First-principles data

r2SCAN with spin–orbit coupling predicts that negative charge carriers (e⁻) in AlZnAsS [R3m, No. 160] has a S at carrier concentration 1e+18 cm⁻³ and T = 600 K of -382 uV/K, a S at carrier concentration 1e+19 cm⁻³ and T = 600 K of -194 uV/K and a S at carrier concentration 1e+20 cm⁻³ and T = 600 K of -70 uV/K.

r2SCAN meta-GGA gives Ga$_3$AgCa$_2$ [Fmmm, No. 69] a main component V$_{zz}$ of the EFG tensor at Ag of 14.5 ×10²¹ V/m² and a η$_Q$(Ag) of 0.05.

DFT (PBEsol) predicts that the (10-10) surface plane of sudburyite (palladium antimonide) [P6$_3$/mmc, No. 194] has a surface formation energy of 0.84 J m⁻².

r2SCAN+U gives VMgP$_2$O$_7$ [P-1, No. 2] a C44 of 59.8 GPa, a C55 of 49.8 GPa, a C66 of 48.7 GPa, a C14 of -5.6 GPa, a C15 of 24.1 GPa and a C16 of -1.5 GPa.

r2SCAN meta-GGA gives Ir$_6$HfY$_5$ [Cmmm, No. 65] a formation energy of -0.88 eV/atom.

r2SCAN meta-GGA predicts that Sn$_2$Ba$_3$Ge$_4$ [C2/m, No. 12] has a D(E$_F$) of 0.061 per eV per atom.

r2SCAN meta-GGA gives In$_3$Zr$_2$Mg [Cmmm, No. 65] a volume per atom of 21.8 Å³ per atom.

r2SCAN meta-GGA predicts that RbRa2BiO5 [Immm] has a main component V$_{zz}$ of the EFG tensor at Rb of 8.18 ×10²¹ V/m², a η$_Q$(Rb) of 0.16, a modulus of the rubidium nuclear quadrupole coupling e²Qq/h of 26.4 MHz, a highest nuclear quadrupole resonance frequency of rubidium of 13.3 MHz, a main component V$_{zz}$ of the EFG tensor at Ra of -21.9 ×10²¹ V/m² and a η$_Q$(Ra) of 0.68.

r2SCAN meta-GGA gives Mg3Mo on amorphous HfSiO4 (remark: a learned potential made the glass) an electrode work function (WF) after interface cleavage of 3.380 eV.

r2SCAN shifted to the HSE06 gap predicts that NaLiCuF4 [Imma] has a refractive index in the long-wavelength limit of 1.42, a high-frequency dielectric constant ε$_∞$ of 2.02, a refractive index at 589 nm of 1.43, a static electronic birefringence of 0.044, an optical anisotropy Δn (589 nm) of 0.047 and an Abbe number V$_d$ of 69.

r2SCAN meta-GGA predicts that Ba2TaO4 [I4/mmm] has a first-stage gravimetric Cu uptake capacity of 35.3 %.

r2SCAN meta-GGA predicts that CuCo4AlSe8 [F-43m] (at 300 K) has a phonon thermal conductivity (κ$_{ph}$) of 11 W/m·K, a monoisotopic lattice thermal conductivity of 11 W/m·K, a lattice thermal conductivity of a polycrystal with 100 nm grains of 5.1 W/m·K, a thermal diffusivity α (lattice only) of 5.4 mm²/s, a heat capacity at constant volume (C$_v$) of 2.08 MJ/(m³ K) and a heat-capacity-weighted anharmonic linewidth-to-frequency ratio in percent of 0.66.

r2SCAN meta-GGA predicts that tricopper silicide [Cmmm, No. 65] has a spectral width of the hyperbolic regime of 0.00 eV and an absorptive part ε$_2$ of the interband dielectric function averaged from 800 to 2500 nm of 27.

r2SCAN meta-GGA predicts that AuMn$_2$C [R-3m, No. 166] has a main component V$_{zz}$ of the EFG tensor at Mn of 0.14 ×10²¹ V/m², a η$_Q$(Mn) of 0.00, a modulus of the manganese nuclear quadrupole coupling e²Qq/h of 1.11 MHz, a highest nuclear quadrupole resonance frequency of manganese of 0.332 MHz and a η$_Q$(C) of 0.00.

r2SCAN+rVV10 gives Fd-3m CoAl$_2$O$_4$ (110) with a Pbcn Rh$_2$S$_3$ (001) overlayer an ideal work of separation of 1.72 J m⁻², a shortest distance across the interface of 2.01 angstrom and an interface dipole of 0.10 eV.

PET-OMat-S+D3(BJ) (machine-learned potential) predicts that C$_3$H$_{12}$AlN [R3m, No. 160] (biaxially strained by +1.2% in the (11-20) plane) has a volume per atom of 9.6 Å³ per atom.

an estimate of Ce³⁺'s light (PBEsol ΔSCF and a learned potential's force constants, scaled to measurement) gives calcium orthoborate [R-3c, No. 167] an estimated Ce³⁺ 5d→4f emission energy of 3.18 eV.

r2SCAN meta-GGA gives Sc3CuZn2 [P4/mmm] an imaginary part of the dielectric constant due to interband transitions at 3 eV of 11 and an imaginary part of the dielectric constant due to interband transitions at 5 eV of 8.6.

r2SCAN meta-GGA gives Al$_3$PtMg$_3$Si$_2$ [P-62m, No. 189] a N(E$_F$) including spin-orbit coupling of 0.19 per eV per atom and a cohesive energy with SOC of 3.81 eV/atom.

r2SCAN+rVV10 predicts that CdCu$_2$I$_3$Br [Cm, No. 8] has a formation energy of -0.43 eV/atom.

r2SCAN+rVV10 predicts that orthorhombic germanium monosulfide has a volume per atom of 21.1 Å³ per atom. Measurements on it find a volume of 20.54 Å³/atom (diffraction).

r2SCAN meta-GGA gives B2 GaCo [Pm-3m, No. 221] a D$_{calc}$ of 9.17 g/cm3, an energy above the convex hull of competing phases of -10 meV/atom, a cohesive energy of 3.97 eV/atom and a total density of states (TDOS) at E$_F$ of 0.31 per eV per atom.

r2SCAN+rVV10 gives ordered SnTe$_{0.25}$Se$_{0.75}$ [Pm, No. 6] a calculated minimum direct band gap of 1.01 eV and a bandgap calculated with spin–orbit coupling (SOC) of 0.62 eV.

HSE06 hybrid DFT gives CrInF$_3$ [C2/m, No. 12] a calculated band gap of 1.52 eV.

DFT (PBEsol) predicts that Hf4CN [I41md] has a calculated band gap of 0.00 eV.

r2SCAN+U+rVV10 predicts that CrPbRbCl$_6$ [P312, No. 149] has a θ$_{CW}$ of -5.3 K.

DFT (PBEsol) predicts that Mg3Zn2O5 [R-3m] has a calculated band gap of 2.84 eV.

r2SCAN+U gives Cr$_3$AlFeMgO$_8$ [P1, No. 1] a main component V$_{zz}$ of the EFG tensor at Mg of 0.33 ×10²¹ V/m², a η$_Q$(Mg) of 0.70, a modulus of the magnesium nuclear quadrupole coupling e²Qq/h of 1.61 MHz, a highest nuclear quadrupole resonance frequency of magnesium of 0.448 MHz, a main component V$_{zz}$ of the EFG tensor at Fe of 19.6 ×10²¹ V/m² and a η$_Q$(Fe) of 0.09.

r2SCAN meta-GGA gives Sn$_3$ZnPt$_2$Ca$_2$ [Cm, No. 8] a C46 of -1.1 GPa.

r2SCAN meta-GGA predicts that La2AuIn8 [P4/mmm] has a bulk modulus B of 58 GPa.

r2SCAN meta-GGA gives Ga$_5$Rh$_4$Ni [P4/mmm, No. 123] a D(E$_F$) of 0.41 per eV per atom.

rVV10 gives ZrSe$_2$Br$_2$ [C2/m, No. 12] (biaxially strained by -3.6% in the (001) plane) a volume per atom of 26.6 Å³ per atom.